Calculated properties

As1 Nb1 (I41md) | HSE06 hybrid DFT | computed VBM–CBM gap 0.00 eV [experiment: band gap 0 eV (a metal, no gap)]
YGaN2 (P3m1), on the lattice of InGaN2 | HSE06@PBE | computed VBM–CBM gap 2.71 eV
Pb5 S6 Sn1 (C2/m) | LC-ωPBE | computed VBM–CBM gap 4.53 eV
As1 Au1 Ba2 (R3m) | HSE06 hybrid DFT | computed VBM–CBM gap 1.09 eV
Cu1 Ni1 Pd2 (P4/mmm) | r2SCAN meta-GGA | computed VBM–CBM gap 0.00 eV
Bi4GeTe7 (P-3m1) | HSE06 hybrid DFT (remark: without spin-orbit coupling) | computed VBM–CBM gap 1.01 eV [experiment: band gap 0.21 eV (powder, temperature dependence of resistivity in the intrinsic region)]
Cd5 Mg1 Se3 Te3 (P3m1) | r2SCAN+D4 | computed VBM–CBM gap 0.77 eV
Ba1 Ca1 Pb1 (Pnma) | HSE06 hybrid DFT | computed VBM–CBM gap 0.60 eV
Ag1 Sn1 (Cmcm) | r2SCAN meta-GGA | computed VBM–CBM gap 0.00 eV
Se5 Te1 Zr3 (R3) | N12 | computed VBM–CBM gap 0.17 eV
C2H6Hg2O6S2 (C2/c), at 6 GPa | r2SCAN+D4 | computed VBM–CBM gap 3.32 eV
O20 Sn1 Ti9 (C2/m) | r2SCAN meta-GGA | computed VBM–CBM gap 2.27 eV
Pt2 Sr1 Y1 Zn2 (P-3m1) | r2SCAN meta-GGA | computed VBM–CBM gap 0.00 eV
C16H14O4 (P-1) | r2SCAN+rVV10 | computed VBM–CBM gap 2.07 eV
Al4 In2 P3 Sb3 (P3m1) | r2SCAN meta-GGA (remark: doubtful: the gap is so narrow that the bands may be crossed or inverted) | computed VBM–CBM gap 0.04 eV
Ca1 Mg1 Rb2 Sb2 (P-4m2) | HSE06 hybrid DFT | computed VBM–CBM gap 1.84 eV
Ag1 S1 Tl1 (Pnma) | r2SCAN meta-GGA | computed VBM–CBM gap 0.65 eV
CaTi0.875V0.125O3 (Pnma), configurationally random alloy | HSE06 hybrid DFT | computed VBM–CBM gap 2.43 eV
Au1 Hf1 Ir1 Pt1 (Pmmm) | HSE06 hybrid DFT | computed VBM–CBM gap 0.00 eV
YBrClI (P-1) | HSE06+D3(BJ) | computed VBM–CBM gap 3.59 eV
Al1 Au3 Pd12 (P4/mmm) | HSE06 hybrid DFT | computed VBM–CBM gap 0.00 eV
F2 S3 Sn1 Sr2 (Pnma), structure from r2SCAN relaxation | PBE0 | computed VBM–CBM gap 3.92 eV [experiment: F2 S3 Sn1 Sr2 (orthorhombic): band gap 3.06 eV]
La2Cu0.25Pd0.75O4 (I4/mmm), configurationally random alloy | HSE06 hybrid DFT | computed VBM–CBM gap 1.56 eV
ZnMnGeO4 (Pnma) | HSE06 hybrid DFT | computed VBM–CBM gap 2.80 eV